Computed values

Crystal; Space group; System; Theory; Result; expt.
nine-layer rhombohedral BaRuO3; -; (0001)-plane biaxial strain: -1%; DFT (r2SCAN); "lattice constant a 5.696 Å; lattice constant c 21.70 Å; density 7.019 g/cm³; mean distance to the nearest neighbour 2.160 Å; shortest distance from Ru to its first shell of neighbours 1.970 Å; longest distance from Ru to its first shell of neighbours 2.006 Å"; unstrained BaRuO3 (9R, R-3m): a = 5.75, c = 21.6 Å (ceramic)
rhombohedral Ag1 F6 Pt1; R-3, rhombohedral; -; DFT (r2SCAN); "lattice constant a 5.091 Å; lattice constant c 14.64 Å"; -
hexagonal Lu1 Pt5; P6/mmm, hexagonal; -; DFT (r2SCAN); "lattice constant a 5.274 Å; lattice constant c 4.450 Å; density 17.82 g/cm³; mean distance to the nearest neighbour 2.725 Å"; -
cubic Ca3 Cr2 O12 Si3; Ia-3d, cubic; -; PBE0; lattice constant a 11.999 Å; a = 11.996 Å